When V3O5F (Pm) is calculated with r²SCAN+U, the V/N is 10.2 A^3/atom. We ran DFT-PBEsol on RuSrTeO$_6$ (P312) and found that its softest optical mode frequency at q = 0 (negative if unstable) is 124.4 cm⁻¹. We ran r²SCAN+rVV10 on a (100)-oriented CaBaGeO$_4$ surface (Pnma) and found that its surface energy σ is 0.85 J/m². We ran DFT (r2SCAN) on Ir$_3$Ba$_2$O$_9$ (I23) and found that its single-axis rms displacement u$_{rms}$ (Ba, 298 K) is 0.096 Å, its single-axis rms displacement u$_{rms}$ (Ir, 298 K) is 0.059 Å and its single-axis rms displacement u$_{rms}$ (O, 298 K) is 0.081 Å. We ran DFT (r2SCAN) on YMnIr2Al (I-4m2) (remark: not the ground state) and found that its electronic density of states near the Fermi level (within about 0.2 eV) is 0.523 states/eV per atom, its spin polarisation of the electronic states near the Fermi level is -11.38 % and its highest spin magnetic moment among all atomic sites is 3.693 μB. We ran HSE12s on Pd$_2$Ni$_3$Co$_3$ (Pmmm) and found that its net magnetic moment μ is 1.25 μB/atom. We ran r²SCAN with HSE06 band edges on a S-on-Te antisite ($\mathrm{S_{Te}}$) in CdCu$_2$GeTeS$_3$ (Cm) (in the growth that favours it most) (remark: Its formation energy is below zero at every Fermi level, so either the crystal takes up this defect in bulk, or a competing phase that would limit it isn't listed) and found that its defect formation energy at mid-gap is -0.15 eV. We ran PBEsol+DMFT on GaNi$_3$Co$_4$ (I4/mmm) (on the lattice of Pt4Ni3Ga) and found that its maximum long-time d-shell magnetic moment in the paramagnetic phase is 1.555 μB and its largest instantaneous d-shell moment m$_{inst}$ is 1.846 μB. When EuMn2Sb2 (P-3m1) is calculated with DFT (r2SCAN) (remark: not the ground state; doubtful), the softest optical mode frequency at q = 0 (negative if unstable) is 65.76 cm⁻¹. When melilite-type Be$_2$Y$_2$GeO$_7$ is calculated with r²SCAN + spin-orbit coupling, the spin-splitting energy ΔE (VB) is 0.00 meV and the spin splitting Δ$_{CB}$ is 0.00 meV. When Ba2Cr3As2O2 (I4/mmm) is calculated with DFT (r2SCAN), the net magnetic moment μ is 0.00 μB/atom. When B2 AuTi (at 2.5 GPa) is calculated with AM05 (remark: doubtful), the V/N is 16.4 A^3/atom. In experiments on AuTi (Pm-3m) at ambient pressure, the volume is 17.23 Å³/atom (diffraction). We ran DFT (r2SCAN) on Pd$_8$Ge (I4/mmm) and found that its E$_f$ is -0.16 eV atom⁻¹. We ran DFT (r2SCAN) on a (100)-cut slab of Ir$_8$Mo (about 8 Å thick ({110} on the underlying cubic axes), with Pt for the outermost Ir) and found that its electronic density of states near the Fermi level (within about 0.2 eV) is 1.075 states/eV per atom. We ran r²SCAN+rVV10 on InAg$_2$AsSe$_4$ (P1) and found that its modulus of elasticity in shear is 17.7 GPa, its modulus of elasticity is 46.4 GPa, its Poisson's ratio σ is 0.31, its ρ$_{calc}$ is 6.59 g cm⁻³, its bulk modulus of elasticity is 39.3 GPa and its universal anisotropy index (5G_V/G$_R$ + K$_V$/K$_R$ − 6) is 0.43. We ran DFT-PBEsol on Ca3HfTi2Ir3Ga3 (Imm2) (remark: doubtful) and found that its directionally averaged hole effective mass (harmonic mean) is 0.873 m0. We ran DFT (r2SCAN) on AlAg$_2$CaS$_4$ (I$\bar{4}$2m) and found that its electric field gradient V$_{zz}$ at Al is -0.08 ×10²¹ V/m², its (V$_{xx}$ − V$_{yy}$)/V$_{zz}$ at the Al site is 0.00, its absolute value of the nuclear quadrupole coupling constant of aluminum is 0.298 MHz, its highest zero-field quadrupole resonance frequency of the Al nuclei is 0.089 MHz, its electric field gradient V$_{zz}$ at S is -8.08 ×10²¹ V/m² and its (V$_{xx}$ − V$_{yy}$)/V$_{zz}$ at the S site is 0.91. When La on Ca's site in CaGa2Se4 (Fddd) (site 8a at 0.12 0.12 0.12) is calculated with r²SCAN with HSE06 band edges (remark: further charges may be stable), the transition level ε(+/-) measured from the VBM is 2.64 eV and the transition level ε(+/-) measured down from the CBM is 0.39 eV. We ran r²SCAN+rVV10 on LiICl$_6$ (C2/m) and found that its mean atoms-in-molecules (AIM) basin volume for Li is 3.7 Å3, its mean atoms-in-molecules (AIM) basin volume for I is 16.9 Å3 and its mean atoms-in-molecules (AIM) basin volume for Cl is 30.3 Å3. We ran DFT (r2SCAN) on GaZn$_8$Cu$_6$ (R$\bar{3}$) and found that its reflectance at a wavelength of 450 nm is 54 %, its reflectance at a wavelength of 550 nm is 69 %, its reflectance at a wavelength of 633 nm is 69 % and its reflectance at a wavelength of 650 nm is 70 %. When Rb2NaInF6 (I4/m) is calculated with hybrid DFT (HSE06), the softest optical mode frequency at q = 0 (negative if unstable) is 26.93 cm⁻¹. When Al$_3$ZnHf$_2$ (P6$_3$/mmc) is calculated with DFT (r2SCAN), the V/N is 16.8 A^3/atom. When Cd$_4$ZnS$_2$Se$_3$ (R3m) (+2% biaxial strain in the (0001) plane) is calculated with hybrid DFT (HSE06), the V/N is 27.0 A^3/atom. We ran hybrid DFT (HSE06) on TiTl$_3$Cl$_7$ (Cm) and found that its theoretical energy gap is 2.47 eV. When claudetite I (As$_2$O$_3$) is calculated with HSE06+D3, the theoretical smallest direct gap is 5.03 eV, the ρ$_{calc}$ is 4.15 g cm⁻³ and the ΔE vs. competing phases is 8 meV atom⁻¹. In experiments on As2O3 (P21/c), the band gap is 4.0 eV (monoclinic) and the density is 4020 kg/m³ (monoclinic (claudetite II)). When ordered Hf$_{0.25}$Zr$_{0.75}$Pd (Pm) is calculated with DFT (r2SCAN), the average Hf Bader charge is 1.63 e, the average Zr Bader charge is 1.60 e and the average Pd Bader charge is -1.61 e. We ran hybrid DFT (HSE06) on Li incorporated on the Sr sublattice ($\mathrm{Li_{Sr}}$) in SrK$_2$P$_4$O$_{12}$ (I$\bar{4}$) (remark: further charges may be stable) and found that its transition level ε(0/-) measured from the VBM is 0.90 eV and its transition level ε(0/-) measured down from the CBM is 6.75 eV. We ran DFT (r2SCAN) on ordered Sn$_{0.25}$Si$_{0.25}$Ge$_{0.5}$ (P$\bar{4}$m2) (at 2 GPa) and found that its theoretical energy gap is 0.36 eV. When Cu$_3$Sc$_2$Si (P6$_3$/mmc) is calculated with DFT (r2SCAN), the electric field gradient V$_{zz}$ at Sc is -1.50 ×10²¹ V/m², the (V$_{xx}$ − V$_{yy}$)/V$_{zz}$ at the Sc site is 0.00, the absolute value of the nuclear quadrupole coupling constant of scandium is 7.99 MHz, the highest zero-field quadrupole resonance frequency of the Sc nuclei is 1.71 MHz, the electric field gradient V$_{zz}$ at Cu is 2.70 ×10²¹ V/m² and the (V$_{xx}$ − V$_{yy}$)/V$_{zz}$ at the Cu site is 0.24. When Hf$_3$Te$_2$Se (C2/m) (on the lattice of Ti3Te2Se) is calculated with r²SCAN+D3(BJ), the mean nearest-neighbour (NN) spacing is 2.720 Å and the mean bond length between the Hf site and its 9 nearest neighbours is 2.931 Å. We ran DFT (r2SCAN) on Ta$_3$Ti$_2$Ge$_3$ (P6$_3$/mcm) and found that its occupation n_3d per Ti atom is 3.0, its centre of gravity of the occupied Ti 3d states with respect to the Fermi energy is -1.85 eV, its occupation n_5d per Ta atom is 4.1, its centre of gravity of the occupied Ta 5d states with respect to the Fermi energy is -2.36 eV, its occupation n_4s per Ge atom is 1.3 and its centre of gravity of the occupied Ge 4s states with respect to the Fermi energy is -9.60 eV. When Zr on Sc's site in Cu2ScInO4 (P-3m1) is calculated with hybrid DFT (HSE06) (remark: further charges may be stable), the transition level ε(+/0) measured from the VBM is 2.04 eV and the transition level ε(+/0) measured down from the CBM is 0.07 eV.